Calculated properties

DD-r2SCANH predicts that Bi₄Sb₂S₃ in P-3m1 (+2.25% biaxial strain in the (0001) plane, other dimensions held) has a theoretical bandgap energy of 0.7 eV. DFT (r2SCAN) gives the Sc-Ti-Ga compound ScTiGa₆ in P4/mmm an average interband dielectric loss factor ε″ over the 800–2500 nm band of 34. DFT (r2SCAN) gives Y₂Rh₅Zn₂Sb (yttrium rhodium zinc antimonide) in P4/mbm an ε1 at 633 nm of -2.8 and an ε″(633 nm) of 20. r2SCAN + SOC predicts that Sr₂VMoO₆ (strontium vanadium molybdenum oxide) in I4/mmm has an orbital moment per V atom (M ∥ c) of -0.035 μ_B and an orbital moment of V for a-axis magnetisation of -0.018 μ_B. DFT (r2SCAN) predicts that Ca₂BN₂H in Pnma has a V/N of 14 Å³ per atom. In the lab, Ca2BN2H (Pnma) shows a volume of 14.04 Å³/atom (diffraction). DFT (r2SCAN) gives the V-Ni-Cu-Zn compound V₄Ni₁₂Cu₃Zn in P4mm a maximum magnetic moment on an individual atom of 1.01 μ_B, a magnetisation μ0M of 0.00 T, a magnitude of the spin polarisation of the Fermi-level density of states of 0.00 % and a magnetic energy difference ΔE = E_other − EFM (lowest-energy other order) of -15 meV per magnetic atom. hybrid DFT (HSE06) predicts that HfNb2Mo in P4/mmm (+4.5% shear strain between [001] and [100]) has a softest optical mode frequency at q = 0 (negative if unstable) of 105.2 cm^-1. r2SCAN+rVV10 gives Y₅Te₈ (yttrium telluride) in C2/m a mean Bader effective charge QB of Y of 1.84 e and a mean Bader effective charge QB of Te of -1.15 e. r2SCAN+rVV10 gives Pb₈Bi₉Te₉ (lead bismuth telluride) in Amm2 (no spin) a ρ_calc of 8.69 g cm⁻³, a cohesive energy of the solid of 2.98 eV atom⁻¹ and a density of states at the Fermi level of 0.13 per eV per atom. DFT-PBEsol predicts that YSc₄GaN₆ (yttrium scandium gallium nitride) in P2/m (+4.5% uniaxial strain along [100], other dimensions held) has a strain energy per atom of 24.57 meV atom⁻¹ and a uniaxial tensile stress (negative in compression) of 14.84 GPa. hybrid DFT (HSE06) gives Zr on Al's site next to interstitial N in wurtzite AlN in P63mc a charge-state transition level (2+/+) referenced to the VBM of 0.74 eV, a charge-state transition level (2+/+) under the CBM of 4.86 eV, a charge-state transition level (+/0) referenced to the VBM of 1.89 eV, a charge-state transition level (+/0) under the CBM of 3.71 eV, a charge-state transition level (0/2−) referenced to the VBM of 4.36 eV and a charge-state transition level (0/2−) under the CBM of 1.23 eV. r2SCAN+U predicts that CoTi₂O₁₀P₂ in P2₁/c has an asymptotic Curie temperature of -0.51 K. DFT (r2SCAN) gives zinc tantalate in Imm2 a hole effective mass along the a axis of 1.3 m_0, a hole effective mass along the c axis of 3.2 m_0 and a m*h,b of 4.1 m_0. hybrid DFT (HSE06) gives Sb₂TeS₂O₁₄ in C2/m a theoretical bandgap energy of 3.4 eV. HSE06, corrected for spin-orbit coupling gives Pb3(B3O7)(NO3) in Pnma an enthalpy of formation of -1.6 eV atom⁻¹. DFT (r2SCAN) gives the Ti-Cu-Zn-Ga compound TiCu₄ZnGa₂ in P4/mmm a λ_dip (reflectance) of 390 nm and a reflectivity at the dip of 52 %. DFT (r2SCAN) gives LaPdAuSn2 in P21/m an ωp of 4.81 eV, a square root of the mean-square Fermi velocity of 7.54 ×10⁵ m/s, a λ × ρ0 of 16.7 ×10⁻¹⁶ Ω m², a minimum unscreened plasma frequency of 3.83 eV, a maximum plasma frequency of 5.25 eV and a ρλ product along the best axis of 13.8 ×10⁻¹⁶ Ω m². r2SCAN+U predicts that Rb₂KCo₂F₇ (rubidium potassium cobalt fluoride) in Imm2 has an energy offset ΔE to the next same-spin valence band of 0.00 eV. DFT-PBEsol gives alpha-germanium monotelluride in R3m (+1.8% shear strain between [11-20] and [1-100]) a softest optical mode frequency at q = 0 (negative if unstable) of 73.91 cm^-1, a direction-averaged lattice contribution to the thermal conductivity at 300 K of 3.884 W/m-K, an in-plane (⊥ c) lattice thermal conductivity at 300 K of 4.247 W/m-K, a c-axis κ_lat at 300 K of 3.157 W/m-K and an isotropic average of the lattice thermal conductivity tensor at 300 K in the absence of isotopic disorder of 3.970 W/m-K. Measurements on GeTe (R3m) find a thermal conductivity of 3 W/(m K) (1e+21 carriers per cm³, 300 K, lattice part, pristine, p-type). Measurements on GeTe (rhombohedral, R3m) find a thermal conductivity of 3.37 W/(m K) (polycrystal, 7.8e+20 carriers per cm³, 298 K, lattice part). Measurements on unstrained GeTe (R3m) find a thermal conductivity of 8 W/(m K) (300 K). DFT (r2SCAN) predicts that zirconium diantimonide (100) in Pnnm (Sb termination above Zr) has a direction-averaged surface stress (tensile positive) of 0.7 N/m. r2SCAN with HSE06 band edges predicts that antisite Ta on the Tb sublattice (Ta_{Tb}) in M-terbium tantalate (remark: further charges may be stable) has a ZPL (h⁺ capture at q = +1) of 3.95 eV, a relaxation energy for hole capture in charge state +1 of 0.94 eV, an avg. phonon energy (h⁺ capture at q = +1) of 72 meV, a Huang–Rhys factor (lower bound) for hole capture in the +1 charge state of 12.9, a classical hole capture barrier (q = +1) of 2.43 eV and an emission peak energy for radiative hole capture in charge state +1 of 3.02 eV. DFT (r2SCAN) predicts that LiBaSb in P63/mmc has a net magnetization of 0.0 Bohr magnetons per atom. r2SCAN + SOC gives Sr2Ag2ZrS5 in C2/m (remark: The undoped crystal's own electrons and holes change the coefficient by 10 μV/K or more up to 10¹⁸ per cm³ at 600 K and up to 10¹⁹ at 900 K, and the second set's often at heavier doping and lower temperature too. Those values, of which some even have their sign reversed, hang on the gap, and on giving electrons and holes the same relaxation time. r2SCAN usually makes a gap too narrow. HSE06 gives these bands a gap of 1.16 eV) a σ3/τ (undoped, 300 K) of 4.8e-06 ×10¹⁸ per Ω m s, a σ3/τ (undoped, 600 K) of 0.0046 ×10¹⁸ per Ω m s and a σ3/τ (undoped, 900 K) of 0.055 ×10¹⁸ per Ω m s. r2SCAN+rVV10 predicts that MnV₂S₄ (manganese vanadium sulfide) in C2/m has a net magnetization of 0.1 Bohr magnetons per atom. DFT (r2SCAN) predicts that the (100) surface of BaAg₂O₂ (barium silver oxide) in I4₁/amd (half a layer of Ag termination above BaAgO₂) has a Δz of surface Ag (positive away from the slab center) of -0.68 Å. HSE06 + SOC predicts that aluminum monotelluride in P6₃/mmc has a 900 K conductivity-to-relaxation-time ratio (undoped) of 0.0021 ×10¹⁸ per Ω m s. DFT (r2SCAN) gives the Mg-Pd-Al compound MgPd₂Al₂ in P-3m1 an average interband dielectric loss factor ε″ over the 800–2500 nm band of 17. DFT (r2SCAN) gives NaCuHf2Se5 in Cmcm a number of electrons in occupied 3d states per Cu atom of 9.7, a centroid of the occupied Cu 3d PDOS (E_VBM = 0) of -2.57 eV, a number of electrons in occupied 5d states per Hf atom of 2.7, a number of electrons in occupied 4p states per Se atom of 4.7 and a centroid of the occupied Se 4p PDOS (E_VBM = 0) of -3.02 eV. r2SCAN with HSE06 band edges gives antisite Si on the Cu sublattice (Si_{Cu}) in monoclinic Cu₂SiS₃ (site 4a at 0 0.09 0) (remark: further charges may be stable) a ZPL (h⁺ capture at q = -1) of 1.43 eV, a relaxation energy for hole capture in charge state -1 of 0.59 eV, an avg. phonon energy (h⁺ capture at q = -1) of 20 meV, a Huang–Rhys factor (lower bound) for hole capture in the -1 charge state of 28.9, a classical hole capture barrier (q = -1) of 0.30 eV and an emission peak energy for radiative hole capture in charge state -1 of 0.84 eV. DFT (r2SCAN) predicts that cobalt antimony sulfide in Pbca has a Frohlich constant for electrons of 0.142, a polaronic binding energy of a conduction electron of 4.4 meV, an electron polaron effective mass of 0.60 m_0, a Fröhlich polaron coupling constant for holes of 0.133, a stabilisation energy of the hole polaron of 4.1 meV and a polaron effective mass mp* (holes) of 0.49 m_0. DFT (r2SCAN) gives RbRu2O8 in R-3m a mean atomic spin moment of ruthenium including its induced spin density of 0.50 μ_B. hybrid DFT (HSE06) gives CuSmCaO₃Cl in P4/nmm (remark: 4f moments left out) a magnitude of the largest Cu magnetic moment within atomic spheres of 0.67 μ_B.